r²SCAN predicts that tetragonal Ba6Au3N2 (I4/mmm) has an average Bader volume of Ba of 30.8 Å^3, an average Bader volume of Au of 47.3 Å^3 and an average Bader volume of N of 21.7 Å^3.
r²SCAN predicts that tetragonal zirconium silicon selenide (P4/nmm) has a color coordinate L* of 71, a CIE a* of -3, a CIE 1976 b* coordinate of 1 and a CIELAB chroma C* of 3.
r²SCAN predicts that orthorhombic CaAu2Sb (Pmmm) has a G of 27.6 GPa, a Young's modulus E of 72.3 GPa, a negative ratio of transverse to axial strain of 0.31, a density of 9.90 g/cc, a bulk modulus of elasticity of 53.5 GPa and an elastic anisotropy index Aᵁ of 1.3.
r²SCAN gives tetragonal Sc5CuAl4 (P4/mmm) an elastic stiffness C11 of 126 GPa, an elastic stiffness C12 of 50.6 GPa, an elastic stiffness C13 of 73.9 GPa, an elastic stiffness C33 of 91.7 GPa, an elastic stiffness C44 of 84.7 GPa and an elastic stiffness C66 of 76.3 GPa.
r²SCAN shifted to the HSE06 gap gives cubic NbMnFeSi (F-43m) a static index of refraction (electronic only) of 4.71, a high-frequency dielectric constant ε∞ of 22.2, a real refractive index (589 nm) of 6.19, an absorption threshold for vertical transitions at α = 1 μm⁻¹ of 1.86 eV, a calculated absorption threshold measured from the band-gap energy of 0.90 eV and an absorption threshold for vertical transitions at α = 10 μm⁻¹ of 2.13 eV.
As measured, Zn3Ta2O8 (C2/c) has a band gap of 4.5 eV (powder, UV-Vis diffuse reflectance). r²SCAN predicts that Zn3Ta2O8 (C2/c) has a calculated minimum direct band gap of 4.24 eV.
r²SCAN+rVV10 predicts that Ca2NiGe (R3m) (remark: metallic, and in good metals electrons carry most of the heat) has a Pugh's ratio B/G of 2.24, a vl of 3.98 km/s, a vt of 2.11 km/s, an average elastic wave velocity vm of 2.35 km/s, a Debye temperature TD of 234 K and a minimum phonon thermal conductivity of 0.51 W/(m·K).
r²SCAN+rVV10 gives monoclinic Pt2S3Se (Pm) a density of 8.083 g/cc, an average nearest-neighbor distance of 2.406 Å, a lattice constant a of 5.194 Å, a unit-cell parameter b of 3.592 Å, a c of 6.224 Å and a β (conventional cell) of 90.10 °.